{"formula": "cubic hafnium(IV) nitride", "sg": "I-43d", "case": "neutral N self-interstitial, supercell size: 28 atoms", "xc": "r²SCAN", "net spin moment of the cell [μB]": 1, "largest spin moment on one atom [μB]": 0.244}
{"formula": "Ni2V8O15", "sg": "C2/c", "xc": "r2SCAN+U", "magnetic moment [μB/atom]": 0.40}
{"formula": "Ca2Pt3CuAs4", "sg": "P-4m2", "xc": "r²SCAN", "wavelength (dip in reflectance) [nm]": 490, "reflectance (dip in reflectance) [%]": 32}
{"formula": "TiFeNi2", "sg": "P4/mmm", "xc": "r²SCAN", "bulk modulus [GPa]": 186}
{"formula": "wurtzite indium nitride", "sg": "P63mc", "case": "applied [1-100]–[0001] shear of +1.5%", "experimental value": "InN (F-43m): highest zone-centre phonon = 457 cm⁻¹ (film, Raman scattering)", "xc": "r²SCAN", "remark": "without LO-TO splitting", "highest zone-center phonon [cm-1]": 573}
{"formula": "Nb3MnFe8", "sg": "R3m", "xc": "r²SCAN", "resistivity times mean free path along worst axis [×10⁻¹⁶ Ω m²]": 19.8, "spin polarisation of current [%]": -13}
{"formula": "rock-salt lithium bromide", "experimental value": "band gap = 7.95 eV (NaCl structure)", "xc": "GW (G0W0@r2SCAN)", "calculated band gap [eV]": 7.76}
{"formula": "Ba2OTe", "sg": "P4/nmm", "experimental value": "optical gap = 2.93 eV (for light polarised perpendicular to c, at an unstated temperature, by optical absorption, on a thin flake of a single crystal), optical gap = 3.0 eV (approximate value)", "xc": "HSE", "calculated least direct gap [eV]": 2.61, "calculated band gap with spin-orbit coupling [eV]": 2.37}
{"formula": "BaIn2O4", "sg": "P21/c", "xc": "optB86b-vdW", "formation energy [eV/atom]": -2.06}
{"formula": "C24H14N2O2Te2", "sg": "P21/c", "xc": "mBEEF", "calculated smallest direct gap [eV]": 1.173}
{"formula": "Y2Fe3CoSi4", "sg": "P-4m2", "xc": "r²SCAN", "remark": "metallic, and in good metals electrons carry most of the heat", "bulk over shear modulus": 1.53, "longitudinal sound speed [km/s]": 6.41, "transverse sound speed [km/s]": 3.79, "mean sound speed [km/s]": 4.20, "Debye temperature [K]": 506, "minimum lattice thermal conductivity [W/(m K)]": 1.3}
{"formula": "SrLaO4", "sg": "Cm", "case": "+1.5% isotropic strain within the (100) plane", "xc": "GGA-PBEsol", "lowest optical phonon at the zone centre (negative if imaginary) [cm⁻¹]": 98.97}